Within r2SCAN+rVV10, BaAl2O4(0001) deposited on BaCO3(100) is found to have a work of separation of 1.13 J/m², a shortest distance across of 2.57 Å and an interface dipole of -0.664 eV.

Within r²SCAN, LaAlO3 (P3m1, #156) is found to have a density of 5.270 g/cm³, a mean distance to the nearest neighbour of 2.028 Å, a lattice constant a of 3.507 Å, a lattice constant c of 6.327 Å and a mean distance from the Al site to its 4 nearest neighbours of 1.963 Å. In the lab, LaAlO3 (perovskite, R-3c) shows a density of 6.532 g/cm³ (from unit-cell volume).

Ta3B2S (P63/mmc, #194) was studied in r²SCAN, where its reflectance (450 nm) equals 44 %, its reflectance (550 nm) equals 49 %, its reflectance (633 nm) equals 50 % and its reflectance (650 nm) equals 51 %.

Within r²SCAN, Ba3(BO3)As (P63/mmc) is found to have a rms displacement at 298 K (O, c) of 0.137 Å and a rms displacement at 298 K (O, perpendicular to c) of 0.086 Å.

Within r²SCAN, Sc5Ga2Si (I4/mcm, #140) is found to have a mean field temperature of 37 K, a Curie Weiss temperature of 37 K and a magnon bandwidth of 168 meV.

VTe2 (C2/m, #12) was studied in r2SCAN+rVV10 (remark: metallic, and in good metals electrons carry most of the heat), where its bulk over shear modulus equals 1.90, its longitudinal sound speed equals 3.07 km/s, its transverse sound speed equals 1.71 km/s, its mean sound speed equals 1.90 km/s, its Debye temperature equals 192 K and its minimum lattice thermal conductivity equals 0.41 W/(m K).

Within r²SCAN, ordered YZn2Ga0.5Al1.5 (P-4m2, #115) is found to have a lattice constant a of 4.105 Å and a lattice constant c of 10.79 Å.

Li2Sr6Cr2ON8 (P-1, #2) was studied in r²SCAN, where its volume equals 15.1 Å³ per atom. Experimentally, Li2Sr6Cr2ON8 (P-1) has a volume of 15.15 Å³/atom (diffraction).

Within r²SCAN, Ba2HoTaO6 (I4/m) is found to have a nearest neighbours (Ta–O) of 2.00 Å, a nearest neighbours (Ho–O) of 2.23 Å and a nearest neighbours (Ba–O) of 2.86 Å.

Within r²SCAN, CoNi2 (Cmcm, #63) is found to have a bulk modulus of 219 GPa.

Within HSE06, Au5ZnGa (Cmcm) is found to have a calculated band gap of 0.00 eV.

CrB-type NbB (Cmcm) was studied in r²SCAN, where its shear modulus equals 210 GPa and its Young's modulus equals 502 GPa.

La6AlGe2 (Immm, #71) was studied in r²SCAN, where its magnetisation equals 0.023 T and its spin polarisation at Fermi level equals 5 %.

Within r2SCAN+rVV10 and r2SCAN, SrMg2Bi2 (P-3m1) is found to have a strongest Raman line of 89 cm-1, a strongest Raman line percent of area of 40, a strongest Raman line efficiency of 1600 ×10⁻⁹ per cm per sr, a total Raman efficiency of 4000 ×10⁻⁹ per cm per sr and a mean electronic permittivity of 10.23.

Within HSE06, Ti6O (P-31m) (+1% uniaxial strain along [11-20]) is found to have a lowest optical phonon at the zone centre (negative if imaginary) of 173.4 cm⁻¹.

C14H13NO (Pc, #7) was studied in r2SCAN+rVV10 shifted to the HSE06 gap, where its refractive index at long wavelengths equals 1.95, its electronic permittivity equals 3.82, its refractive index at 589 nm equals 2.12, its birefringence at long wavelengths equals 0.734, its birefringence at 589 nm equals 1.033 and its onset of direct absorption at 1 per μm equals 3.14 eV.

Within r²SCAN, Li2PdO2 (Immm, #71) is found to have a r2SCAN gap without the coupling of 1.61 eV.

Within r²SCAN, Sc6Sn2As (P-62m, #189) is found to have an absorption of a small sphere in water (400 to 700 nm) of 17 μm²/μm³ and an absorption of a small sphere in water (700 to 1350 nm) of 5.9 μm²/μm³.

Within r2SCAN + SOC, Ag2GeTe2S (Cmc21, #36) (remark: The undoped crystal's own electrons and holes change the coefficient by 10 μV/K or more up to 10¹⁸ per cm³ at 300 K, up to 10¹⁹ at 600 K and up to 10²⁰ at 900 K, and the second set's often at heavier doping and lower temperature too. Those values, of which some even have their sign reversed, hang on the gap, and on giving electrons and holes the same relaxation time. r2SCAN usually makes a gap too narrow. HSE06 gives these bands a gap of 0.62 eV) is found to have a undoped Seebeck coefficient with scattering by density of states (300 K) of -352 μV/K, a undoped Seebeck coefficient with scattering by density of states (600 K) of -183 μV/K and a undoped Seebeck coefficient with scattering by density of states (900 K) of -136 μV/K.

Within r²SCAN, V2GaC MAX phase is found to have a resistivity rise at 300 K of 0.44 % per K, a resistivity at 77 K of 1.7 μΩ cm, a resistivity of 8nm wire along best of three axes at 300 K of 27 μΩ cm, a current weighted mean free path at 300 K of 5.8 nm, a Drude lifetime at 300 K of 14 fs and an electronic thermal conductivity by Wiedemann Franz at 300 K of 34 W/(m K).

SrTl3 (Pm-3m, #221) was studied in r²SCAN, where its elastic constant (C11) equals 48.4 GPa, its elastic constant (C12) equals 25.5 GPa and its elastic constant (C44) equals 18.7 GPa.

the LiBr(100)/Si3Ge(112) [diamond structure (110)] heterointerface, coincidence cell 3 was studied in r2SCAN+rVV10 with HSE06 band edges, where its valence offset (film less substrate) equals -2.11 eV and its conduction offset (film less substrate) equals 3.19 eV.

Na3TlO2 (Pnma, #62) was studied in r²SCAN, where its electronic permittivity equals 4.48, its ionic permittivity equals 6.69, its refractive index equals 2.12, its birefringence equals 0.071, its reflectance below the gap equals 0.128 and its electronic polarisability equals 13.1 Å³ per formula unit.

Within r2SCAN and r2SCAN+rVV10, ordered CdTe0.75Se0.25 (R3m, #160) is found to have a largest Pockels coefficient of 6.20 pm/V, a largest n3r of 125 pm/V and a largest n3r over the permittivity along the field of 11.9 pm/V.